Formula & Space group & System & expt. & Method & Remark & Result \\
\hline
Cr2PtAu5 & I4/mmm & - & - & r2SCAN & - & volume 16.6 Å³/atom \\
brownmillerite-type Ca2Al2O5 & - & - & density = 3480 kg/m³, or 3.48 g/cm³ (orthorhombic, prepared at 2500 MPa, X-ray density) & HSE06 & - & calculated least direct gap 5.34 eV; density 3.50 g/cm³; energy above competing phases 13 meV/atom \\
Sb4STe5 & Pm & As_{Te} defect (site 2 of 5), 1-in-20 replacement & - & r2SCAN+D3(BJ) & - & lattice constant a 7.348 Å; lattice constant b 4.206 Å; lattice constant c 10.40 Å; mean distance from the doped site to its 6 nearest neighbours 3.039 Å; change in volume per atom -1.400 % \\
spinel FeRh2S4 & - & - & - & LDA & - & volume 15.1 Å³/atom \\
LiCa6Ni3O12 & R32 & double counting: fixed, kelvin: 600 & - & PBEsol+DMFT at 600 K with a fixed double counting & - & magnetic ions' share of the states at the poorer edge of the gap by DMFT, taken as 0 if there is no gap or a wide band sets it 14 % \\
Ag2NiInF7 weberite & - & - & - & r2SCAN+U & - & shear modulus 21.8 GPa; Young's modulus 59.8 GPa; Poisson ratio 0.37; density 5.59 g/cm³; hydrostatic bulk modulus 74.8 GPa; universal anisotropy index 0.29 \\
zircon-type HfSiO4 & - & Ti_{Hf}-Si_{Hf} associate & - & HSE06 & Si_Hf–Ti_Hf(-4) may not be converged & net spin moment (charge -4) 2 μB \\
Mn2FeWO6 & R3 & - & - & PBE0 & the magnetic order is undecided & largest atomic moment 4.19 μB; magnetisation 0.41 T; lead of parallel spins over the best other order -35 meV per magnetic atom \\
SrCu3Al2 & P6/mmm & - & - & PBEsol & without LO-TO splitting & highest zone-center phonon 316 cm-1 \\
Ba2LaSbO6 & R-3 & Mn on Sb's site & - & r2SCAN with HSE06 band edges & - & zero phonon line (hole capture at charge -2) 4.09 eV; relaxation energy (hole capture at charge -2) 1.20 eV; mean phonon energy (hole capture at charge -2) 58 meV; lower bound on the Huang Rhys factor (hole capture at charge -2) 20.6; emission peak if radiative (hole capture at charge -2) 2.89 eV \\
Mg3S2Te & P6_3mc & - & - & HSE06 & - & calculated smallest direct gap 2.334 eV \\
C12H14Cl2N6O4 & P-1 & - & - & r2SCAN+rVV10 shifted to the HSE06 gap & - & refractive index at 589 nm (at 31° from a) 1.59; refractive index at 589 nm (at 49° from c) 1.83; refractive index at 589 nm (at 42° from c) 1.88 \\
rock salt SnSe & - & - & SnSe (orthorhombic GeS type, Pnma): band gap = 0.9 eV & HSE06 & without spin-orbit coupling & calculated band gap 0.00 eV \\
NiSc–amorphous Al2O3 interface & - & - & - & r2SCAN & a learned potential made the glass; this method failed a lab check: effective work function on HfO₂ & effective work function 3.514 eV \\
amorphous germanium-tellurium-selenium-sulfur (32 at.% Ge, 24 at.% Te, 25 at.% Se and 19 at.% S) & - & - & - & r2SCAN+rVV10 & a learned potential made the glass & harmonic heat capacity (500 K) 0.305 J/(g K); harmonic heat capacity (600 K) 0.308 J/(g K) \\
(011)-oriented KNH2SO3 surface & Pbcm & H termination above N, H (out of HO), O (out of HO), O, S, O and 2 K, from the bulk band edges & - & r2SCAN & - & surface electron affinity 0.33 eV \\